## KCoCl3, (10-10) film, about 12 Å thick (on the ordered crystal's own axes), with Na for the outermost K
SOGGA results
electronic density of states near the Fermi level (within about 0.2 eV): 0.802 states/eV per atom
spin polarisation in the vicinity of the Fermi level: -95.40 %
maximum local spin moment: 2.429 μB

## MgSe2Zn in P-4m2, 4 GPa
PBEsol results
minimum optical phonon frequency ω_min at the Γ point (imaginary modes negative): 59.40 cm-1
lattice thermal conductivity (κxx + κyy + κzz)/3 at 300 K: 8.887 W/m·K
lattice thermal conductivity perpendicular to the c axis at 300 K: 9.776 W/m·K
lattice thermal conductivity in the c direction at 300 K: 7.109 W/m·K
mean κ_lat of the monoisotopic crystal at T = 300 K: 9.193 W/m·K

## GaLa2N3 in C2/c
r²SCAN results
shear modulus G: 64.1 GPa
modulus of elasticity: 166 GPa
Poisson coefficient: 0.29
D_calc: 6.92 g/cc
bulk modulus B: 129 GPa
universal anisotropy factor AU: 0.63
expt.: GaLa2N3 (phase not stated): density = 6.97 g/cm³ (167 K, calculated from X-ray cell)

## Bi2K3O12V3 in C2/c
r²SCAN results
K0: 42 GPa

## In2S5Sn in P1
r2SCAN+rVV10 results
me* at 22° from [1−11]: 0.25 m_0
me* at 21° from [11−1]: 0.27 m_0
me* at 19° from [1−1−1]: 0.42 m_0

## B4GeO14SiSr4 in P1
r²SCAN results
remark: without LO-TO splitting
highest-frequency Γ mode without LO–TO splitting: 1416 cm-1

## Ag2AlGa in Pmm2
r²SCAN results
g(EF): 0.25 per eV per atom

## IGZO in P2/m, Ga_Zn-Sn_Ga pair, long-range-ordered alloy
PBE0 results
binding energy of the complex for Ga_Zn^+ + Sn_Ga^+ ⇌ (Ga_Zn-Sn_Ga)^2+ (positive means attraction): -0.37 eV

## C6La3Mn2 in P63/m
r²SCAN results
La-site Vzz: 4.10 ×10²¹ V/m²
asymmetry parameter of the electric field gradient at La: 0.53
abs(CQ) for La: 20.4 MHz
La NQR frequency ν_NQR (highest line): 4.25 MHz

## BrCl2HRb4 in P2/m, uniaxial strain ε = +1% along [100]
PET-OMAD-S (machine-learned potential) results
minimum optical phonon frequency ω_min at the Γ point (imaginary modes negative): 35.17 cm-1

## Ge4Se3Te in Pm, uniaxial strain ε = -0.8% along [010]
HSE06 results
theoretical smallest direct gap: 1.304 eV

## AgAlHg2Se4 in I-42m
r2SCAN + spin-orbit coupling results
remark: The undoped crystal's own electrons and holes change the coefficient by 10 μV/K or more up to 10¹⁹ per cm³ at 600 K and up to 10²⁰ at 900 K, and the second set's often at heavier doping and lower temperature too. Those values, of which some even have their sign reversed, hang on the gap, and on giving electrons and holes the same relaxation time. r2SCAN usually makes a gap too narrow. HSE06 gives these bands a gap of 0.93 eV
intrinsic thermopower at 300 K: -556 μV K⁻¹
intrinsic thermopower at 600 K: -262 μV K⁻¹
intrinsic thermopower at 900 K: -174 μV K⁻¹

## CaAuBi in P63mc
optB86b-vdW results
V/N: 26 Å^3/atom
expt.: CaAuBi (F-43m): volume = 26.80 Å³/atom (diffraction)

## Sc5Co4Ni in P4/mmm, +2.4% uniaxial strain along [100], other dimensions held
r²SCAN results
nearest-neighbor distance averaged over all atoms: 2.727 Å
d_min(Co–first shell): 2.707 Å
distance from Co to its farthest first-shell neighbor: 2.772 Å

## Sc3Rh3Ge2As in P-62m
r²SCAN results
Sc-site Vzz: 0.22 ×10²¹ V/m²
asymmetry parameter of the electric field gradient at Sc: 0.36
abs(CQ) for Sc: 1.19 MHz
Sc NQR frequency ν_NQR (highest line): 0.253 MHz
Rh-site Vzz: 1.59 ×10²¹ V/m²
asymmetry parameter of the electric field gradient at Rh: 0.75

## Bi2OS2 in C2/m
r2SCAN+rVV10 results
shear modulus G: 17.2 GPa
modulus of elasticity: 43.8 GPa
Poisson coefficient: 0.27
D_calc: 7.11 g/cc
bulk modulus B: 29.1 GPa
universal anisotropy factor AU: 3.9